formula  symmetry  case  method  remark  V/N [Å³ per atom]  experimental value
monoclinic VTlLiI6  C2, no. 5  -  r2SCAN+U+rVV10  -  35.2  -
monoclinic TaNa3Se3S  Cm, no. 8  -  PET-OMAD-S (machine-learned potential)  -  30.7  -
monoclinic FeBAs2O6  C2/c, no. 15  -  r2SCAN+U+rVV10  -  12.7  -
trigonal Be2Hg2SeTe3  P3m1, no. 156  +1.6% biaxial strain in the (10-10) plane  PET-OMAD-S (machine-learned potential)  -  27.0  -
triclinic ZnCu2GeS3Te  P1, no. 1  P1 order with 42% unlike pairs  r²SCAN  -  20.5  -
Ta11Mo  Immm  -  HSE12s  -  17.9  -
monoclinic UAg2Cs2S4  C2/m, no. 12  -  r2SCAN+rVV10  -  26.8  -
trigonal Nb3Si5C8  P3m1, no. 156  at 2 GPa  PBEsol  -  11.6  -
tetragonal Ir5Rh  P4/mmm, no. 123  -  r2SCAN+rVV10  -  14.0  -
Ba2SrWS6  C2/m  -  HSE06  -  26.6  -
HfZrHg2  P4mm  -  PBEsol  -  20.8  -
tetragonal Fe2LaBaO5  P4/mmm, no. 123  spins ferromagnetic  PBEsol  -  12.7  -
orthorhombic Ga5Hf3  Pmmm, no. 47  -  r²SCAN  -  17.5  -
CuCdAlS3  Cm  -  r²SCAN  -  20.5  -
tetragonal SnLa2O2  I4/mmm, no. 139  -  AM05  -  23.2  -
orthorhombic Cr2O2ClF  Pmm2, no. 25  -  r2SCAN+U+rVV10  -  13.3  -
cubic Zn2Sc6CN  Fm-3m, no. 225  -  r²SCAN  -  17.5  -
orthorhombic CuSrBa2  Cmcm, no. 63  -  r2SCAN+rVV10  -  44.2  -
orthorhombic TiTl2O3  Pnma, no. 62  -  r2SCAN+U  -  18.7  -
mitrofanovite Pt3Te4  -  -  r2SCAN+rVV10  -  23.7  volume = 23.21 Å³/atom (diffraction)
Hf5B6  Cmmm  -  r²SCAN  -  12.1  -
tetragonal ordered Mg0.75Zn0.25Te  I-42m, no. 121  -  HSEsol  -  31.9  -
tetragonal ZrTi4N4  I4/m, no. 87  -1.5% biaxial strain in the (001) plane  r²SCAN  -  10.8  -
tetragonal AuB  P4/nmm, no. 129  -  PBEsol  -  12.1  -
monoclinic Bi2AuAgRb4  C2/m, no. 12  -  r2SCAN+rVV10  -  38.1  -
rhombohedral CuAg  R-3m, no. 166  +1.5% uniaxial strain along [0001]  MACE-MPA-0 (machine-learned potential)  -  15.4  -
PrNi2Sb2  P4/nmm  -  r²SCAN  -  19.9  -
Fe3Pb  P4mm  -  PBEsol  not the ground state; doubtful: it relaxed to a cell whose proportions differ from the given one's by over 8%  14.1  -
orthorhombic CuNiY  Pmma, no. 51  -  r²SCAN  -  17.7  -
orthorhombic InLiNa4O4  Pmmn, no. 59  -  r²SCAN  -  14.1  -
triclinic C6H26N4O10S2  P-1, no. 2  -  r2SCAN+rVV10  -  8.0  volume = 8.36 Å³/atom (150 K, diffraction)
orthorhombic TaGd2O5  Pnma, no. 62  -  r²SCAN  -  14.1  -